DFT results

Compound & Symmetry & System & Theory & Remark & V/N [Å3/atom] & experiment \\
\hline
Ba2Au4In2Ga & I4/mmm, no. 139 & - & DFT (r2SCAN) & - & 26.1 & - \\
FeF3 & I4/mcm, no. 140 & - & r2SCAN+U & - & 13.9 & FeF3 (R-3c): volume 12.98 Å³/atom (diffraction) \\
Ba2Cu3AgO4 & C2/m, no. 12 & uniaxial strain ∥ [010]: +2% & DFT (r2SCAN) & - & 17.2 & - \\
ZrWCoSi2 & I-4m2, no. 119 & biaxial ε_∥ = -3%, (110) plane & hybrid DFT (HSE06) & doubtful & 14.7 & - \\
ZnSn7(SCN)8F8 & Cm, no. 8 & - & r2SCAN+rVV10 & - & 18.9 & - \\
Ga4TeSe2S & Pm, no. 6 & - & HSE06+D3(BJ) & - & 24.4 & - \\
Sb2TeSe2 & C2/m, no. 12 & - & r2SCAN+rVV10 & - & 29.9 & Sb2TeSe2 (R3m): volume 28.79 Å³/atom (diffraction) \\
ordered Sc0.75Al0.25N & Cmmm, no. 65 & - & HSE03 & - & 10.6 & - \\
CuSbF6 & P-31c, no. 163 & - & r2SCAN+D3(BJ) & - & 13.4 & - \\
Li3VO4 & P2/c, no. 13 & - & DFT (r2SCAN) & - & 8.4 & Li3VO4 (Pmn21): volume 10.65 Å³/atom (diffraction) \\
MgAgAuGeS4 & I-4, no. 82 & - & PBEsol+D3(BJ) & - & 21.0 & - \\
K2Ce2TiS6 & C2/m & - & r2SCAN+rVV10 & - & 27.4 & - \\
ZnLi7 & Fm-3m, no. 225 & - & DFT (PBEsol) & - & 17.8 & - \\
ordered Sn0.5Ge0.25Si0.25 & P-4m2, no. 115 & biaxial ε_∥ = -0.5%, (001) plane & revTPSS & - & 27.9 & - \\
MnSbS2Br & C2/m, no. 12 & biaxial ε_∥ = -1%, (001) plane & DFT (r2SCAN) & - & 23.3 & unstrained MnSbS2Br (C2/m): volume 23.38 Å³/atom (diffraction) \\
Cd5SnSe4Te2 & Pmm2, no. 25 & - & DFT (PBEsol) & - & 25.0 & - \\
Ti6C5S & C2/m, no. 12 & - & SevenNet-0 (machine-learned potential) & - & 10.9 & - \\
Sr2MgCrO6 & I4/m, no. 87 & - & hybrid DFT (HSE06) & doubtful & 11.4 & - \\
RuPtCuAl3 & Cmmm, no. 65 & periodic 2/2 multilayer & DFT (PBEsol) & - & 13.5 & - \\
Pu2SiO5 & C2/c, no. 15 & - & r2SCAN+U & - & 15.0 & - \\
chalcopyrite CuInSe2 & I-42d & - & PET-OMat-S (machine-learned potential) & - & 25.4 & volume 24.29 Å³/atom (diffraction) \\
MoAl & Fd-3m, no. 227 & - & EAM (force field) & - & 17.1 & - \\
Mg2HgZnSe4 & R3m & - & DFT (PBEsol) & - & 25.8 & - \\
Hf3Zr2TaN6 & P3m1, no. 156 & - & hybrid DFT (HSE06) & - & 11.5 & - \\